Computed values

[r2SCAN] Ge1 Ir6 P2 (I4/mmm): V/N = 14.7 Å3/atom
[r2SCAN+rVV10] molybdenum trioxide (Pm): V/N = 13.1 Å3/atom [lab value: MoO3 (Pnma): volume 12.69 Å³/atom (diffraction)]